Ge2BiGaSe5 (Cm), on the lattice of Ge2BiSbSe5 by DFT (PBEsol) → mean nearest-neighbour distance 2.550 angstrom, ⟨dNN⟩ (Ga site, 6-fold coordination) 2.750 angstrom
AsSeI (No. 14) by hybrid DFT (HSE06) (remark: it relaxed far from the starting structure) → average volume per atom 35.8 A^3/atom; vs measured: volume = 30.09 Å³/atom (diffraction)